spherocobaltite (CoCO3): theory against experiment

Lattice constant a. In the lab it is 4.66 Å (G0_1 type), 4.658 Å (calcite type (cobalticalcite), 299 K, X-ray diffraction) and 4.68 Å (cobaltocalcite). Calculations give 4.686 Å with GGA-PBE, 4.528 Å with DFT-LDA, 4.637 Å with r²SCAN0, 4.667 Å with MS2, 4.616 Å with GGA-PBEsol, 4.653 Å with r2SCAN meta-GGA, 4.675 Å with revTPSS, 4.61 Å with AM05, 4.673 Å with r²SCAN+U, 4.659 Å with PBE0, 4.647 Å with r²SCAN+D4, 4.695 Å with B3LYP, 4.66 Å with HSE06 hybrid DFT and 4.676 Å with optB88-vdW.

Volume. Experiment gives 9.39 Å³/atom (diffraction). Calculations give 9.25 Å³/atom with r2SCAN meta-GGA, 8.41 Å³/atom with DFT-LDA, 10.02 Å³/atom with vdW-DF2, 9.4 Å³/atom with HSE06 hybrid DFT, 9.05 Å³/atom with HSEsol, 9.14 Å³/atom with r²SCAN+rVV10, 9.26 Å³/atom with rev-vdW-DF2, 9.34 Å³/atom with optB88-vdW, 9.39 Å³/atom with PBE0, 9.02 Å³/atom with AM05, 10.02 Å³/atom with RPBE, 9 Å³/atom with GGA-PBEsol, 9.546 Å³/atom with GGA-PBE and 9.22 Å³/atom with optB86b-vdW.

Formation energy. In the lab it is -713 kJ/mol, or -1.48 eV/atom (formation enthalpy, 298 K) and -713 kJ/mol, or -1.478 eV/atom (formation enthalpy, 298 K). Calculations give -1.199 eV/atom with optB86b-vdW, -1.383 eV/atom with r2SCAN meta-GGA, -1.534 eV/atom with HSE06 hybrid DFT, -1.529 eV/atom with r²SCANh, -1.115 eV/atom with revTPSS, -1.316 eV/atom with DFT-LDA, -1.523 eV/atom with r²SCAN+U, -1.5 eV/atom with LAK, -1.086 eV/atom with GGA-PBE, -1.26 eV/atom with optB88-vdW, -1.126 eV/atom with BEEF-vdW, with its ensemble's spread, -1.127 eV/atom with GGA-PBEsol, -1.303 eV/atom with vdW-DF2 and -0.973 eV/atom with revPBE.

Bulk modulus. Measurements give 125 GPa. Calculations give 51.99 GPa with CHGNet 0.3.0 (machine-learned potential), 128 GPa with HSE06 hybrid DFT, 126 GPa with MS2, Reuss's bound, as under hydrostatic pressure, 115.9 GPa with GGA-PBE, 123 GPa with PBE0, Reuss's bound, as under hydrostatic pressure, 102 GPa with revPBE, 126 GPa with vdW-DF3-opt2, Reuss's bound, as under hydrostatic pressure, 126 GPa with vdW-DF-cx, Reuss's bound, as under hydrostatic pressure, 136 GPa with r2SCAN meta-GGA, 129 GPa with PBE0, 128 GPa with r²SCAN+U, Reuss's bound, as under hydrostatic pressure, 98.1 GPa with RPBE, 128 GPa with GGA-PBEsol and 132 GPa with r²SCANh, Reuss's bound, as under hydrostatic pressure.

Density. Measurements give 4 g/cm³ and 4.13 g/cm³ (given as relative density). Calculations give 4.383 g/cm³ with GGA-PBEsol, 4.27 g/cm³ with r²SCAN+U+rVV10, 4.22 g/cm³ with r²SCAN+U, 4.27 g/cm³ with r2SCAN meta-GGA, 4.138 g/cm³ with GGA-PBE and 4.32 g/cm³ with r²SCAN+rVV10.

Heat capacity at 300 K. Measurements give 80.1 J/(mol K) (heat capacity, 298 K). Calculations give 78 J/(K mol CoCO3) with r²SCAN+U.

Curie-Weiss temperature. Measurements give -52 K. Calculations give -26 K with r²SCAN+U.

Lattice constant c. In the lab it is 14.958 Å (calcite type (cobalticalcite), 299 K, X-ray diffraction). Calculations give 14.73 Å with r²SCAN+D4, 14.98 Å with PBE0, 15.27 Å with vdW-DF2, 14.99 Å with LAK, 14.78 Å with rev-vdW-DF2, 14.72 Å with optB86b-vdW, 15.29 Å with BLYP, 14.62 Å with GGA-PBEsol, 14.99 Å with HSE06 hybrid DFT, 15.32 Å with revPBE, 14.71 Å with AM05, 14.68 Å with r²SCAN+rVV10, 15.04 Å with GGA-PBE and 14.2 Å with DFT-LDA.

Néel temperature. Measurements give 18.1 K (calcite type), 17.5 K (canted antiferromagnet with weak ferromagnetism, magnetization measurements), 18 K and 17.6 K. Calculations give 19 K with r²SCAN+U.